First-principles data

formula; symmetry; system; lab value; method; result
Ti2InN; P63/mmc, no. 194; -; -; DFT-PBEsol; N(E) within ~0.2 eV of EF 0.564 states/eV per atom
HfZrN2; R3m, no. 160; -; -; DFT (r2SCAN); "N(E) within ~0.2 eV of EF 0.309 states/eV per atom; average Fermi velocity 6.811 10⁵ m/s; direction-averaged Drude plasma frequency 5.285 eV; ab-plane unscreened plasma frequency 5.309 eV; intraband plasma frequency ωp (E ∥ c) 5.235 eV; ρ0λ averaged over transport directions 12.75 10⁻¹⁶ Ω m²"
Sc2Fe; I4/mcm; -; -; DFT (LDA); N(E) within ~0.2 eV of EF 0.981 states/eV per atom
WSnSe4; P-6m2, no. 187; (0001)-plane biaxial strain: +1.2%; -; rev-vdW-DF2; "N(E) within ~0.2 eV of EF 0.302 states/eV per atom; mean in-plane stress σ∥ (positive = tensile) 1.364 GPa"
RuAl; Pm-3m, no. 221; using the RuSi cell parameters; -; vdW-DF-cx; "N(E) within ~0.2 eV of EF 0.712 states/eV per atom; average Fermi velocity 6.082 10⁵ m/s; direction-averaged Drude plasma frequency 8.246 eV; ρ0λ averaged over transport directions 5.362 10⁻¹⁶ Ω m²"
CaNiCl3; Pm-3m, no. 221; -; -; WC; N(E) within ~0.2 eV of EF 0.284 states/eV per atom
CoNiSi2; P21, no. 4; -; -; PW91; N(E) within ~0.2 eV of EF 0.402 states/eV per atom
LaAl2Ge2; P-3m1; -; -; DFT-PBEsol; "N(E) within ~0.2 eV of EF 0.371 states/eV per atom; direction-averaged Drude plasma frequency 4.370 eV; ab-plane unscreened plasma frequency 5.150 eV; ρ0λ averaged over transport directions 17.94 10⁻¹⁶ Ω m²; (ρλ)_ab 13.27 10⁻¹⁶ Ω m²"
TiMo3; Cmmm, no. 65; -; -; DFT-PBEsol; "N(E) within ~0.2 eV of EF 0.875 states/eV per atom; average Fermi velocity 4.448 10⁵ m/s; GH 96.04 GPa; Young's modulus (Voigt–Reuss–Hill average) 253.0 GPa; Voigt-Reuss-Hill Poisson ratio ν_VRH 0.317; aggregate compressional wave velocity VP 6.288 km/s"
Li2AgAl; F-43m, no. 216; -; -; DFT (LDA); "N(E) within ~0.2 eV of EF 0.313 states/eV per atom; average Fermi velocity 10.08 10⁵ m/s"
hcp Ru; P63/mmc; -; shear modulus = 173 GPa (hcp, 298 K, annealed), Young's modulus = 414 GPa (static), C11 = 563 GPa, C12 = 187.8 GPa (hcp, single crystal, 298 K); DFT-PBEsol; "N(E) within ~0.2 eV of EF 0.792 states/eV per atom; average Fermi velocity 6.592 10⁵ m/s; GH 220.4 GPa; Young's modulus (Voigt–Reuss–Hill average) 546.7 GPa; c11 634.9 GPa; c12 200.1 GPa"
Ta2PdS6; C2/m, no. 12; -; -; rev-vdW-DF2; N(E) within ~0.2 eV of EF 0.135 states/eV per atom
Li3Ag2; P4/mmm, no. 123; -; -; PBEsol+SOC; N(E) within ~0.2 eV of EF 0.317 states/eV per atom
NaAlSi; P4/nmm, no. 129; -; -; DFT-PBEsol; "N(E) within ~0.2 eV of EF 0.140 states/eV per atom; direction-averaged Drude plasma frequency 1.981 eV; ab-plane unscreened plasma frequency 2.410 eV; intraband plasma frequency ωp (E ∥ c) 0.398 eV; ρ0λ averaged over transport directions 59.00 10⁻¹⁶ Ω m²; (ρλ)_ab 40.71 10⁻¹⁶ Ω m²"
B2 CuY; -; -; -; DFT (r2SCAN); "N(E) within ~0.2 eV of EF 0.559 states/eV per atom; average Fermi velocity 6.176 10⁵ m/s; direction-averaged Drude plasma frequency 5.339 eV; ρ0λ averaged over transport directions 11.31 10⁻¹⁶ Ω m²"
GeS; P-6m2, no. 187; -; -; revTPSS; "N(E) within ~0.2 eV of EF 0.276 states/eV per atom; average Fermi velocity 8.302 10⁵ m/s"